| Compound | Space group | Case | Functional | Remark | Result | experiment |
|---|---|---|---|---|---|---|
| monoclinic Cu2GeO3 | Cc, no. 9 | - | DFT (r2SCAN) | - | ω_max 789 cm-1; highest zone-center longitudinal optical phonon frequency 789 cm-1; first moment of the normalized phonon density of states 314 cm-1; Debye temperature from the first moment of the phonon density of states 602 K; largest phonon band gap 142 cm-1; E_ZPE 58.4 meV/atom | - |
| monoclinic In2CuGa3O6 | C2/m, no. 12 | +3% biaxial strain parallel to (001), zero out-of-plane strain | MACE-MPA-0 (machine-learned potential) | without LO-TO splitting | top zone-centre optical mode 546 cm-1 | - |
| trigonal Cs2NbF6 | P-3m1, no. 164 | - | DFT (r2SCAN) | - | C11 43.5 GPa; C12 21.1 GPa; C13 18.4 GPa; C33 33.7 GPa; C44 14.7 GPa; C14 -2.5 GPa | - |
| monoclinic LiCePa2Se4 | P2/m, no. 10 | - | DFT (r2SCAN) | - | E_f -1.6 eV atom⁻¹ | - |
| monoclinic BaSnS2 | Pm, no. 6 | - | DFT (PBEsol) | - | v_t (polycrystal) 2.136 km s⁻¹; Debye temperature from elastic constants 235.9 K | BaSnS2 (monoclinic, P21/c): Debye temperature = 198 K (powder, calorimetric, heat capacity) |
| tetragonal Ra2AuInO4 | P4/mmm, no. 123 | - | DFT (r2SCAN) | - | electron mass m* in the basal (ab) plane 0.34 m_0; electron effective mass m_e* along the c direction 0.21 m_0 | - |
| monoclinic CaNi2O4 | P2/c, no. 13 | Ca_Ni + Ni_Ca antisite pair, charge: 0 | r²SCAN+U | ends as another defect, in which an exchanged atom lies far from the site that it was given | formation energy of a close antisite pair 2.36 eV | - |
| rhombohedral AgLi4NBr2 | R-3m, no. 166 | - | MACE-MPA-0 (machine-learned potential) | without LO-TO splitting | top zone-centre optical mode 594 cm-1 | - |
| 2H-tungsten(IV) selenide | - | Mg-for-W substitution | hybrid DFT (HSE06) | further charges may be stable | ZPL position for hole capture by a center of charge -2 1.17 eV; structural relaxation energy after a defect of charge -2 captures a hole 0.03 eV; vertical emission energy for radiative hole capture by the -2 state 1.14 eV; emission linewidth at 300 K for hole capture by the -2 charge state 0.10 eV | - |
| matlockite-type strontium chloride fluoride | P4/nmm, no. 129 | - | DFT (r2SCAN) | - | electron DOS effective mass 0.58 m_0; conduction-band effective DOS at 300 K 1.1e+19 cm⁻³; energy separation between the two lowest conduction bands 0.52 eV; m_h 5.7 m_0; m*_DOS,h 9.5 m_0; effective density of states in the valence band at 300 K 7.3e+20 cm⁻³ | - |
| orthorhombic Au2GaSn2 | Cmc21, no. 36 | +1.2% uniaxial deformation along [010] | DFT (PBEsol) | - | DOS within ~0.2 eV of E_F 0.261 states/eV per atom; strain energy 0.721 meV/atom; σ_uniaxial (tensile > 0) 0.684 GPa | - |
| triclinic KScHBP2O9 | P-1, no. 2 | - | DFT (r2SCAN) | - | depth of the in-gap state of the self-trapped hole 3.34 eV; E_ST(h⁺) 0.90 eV | - |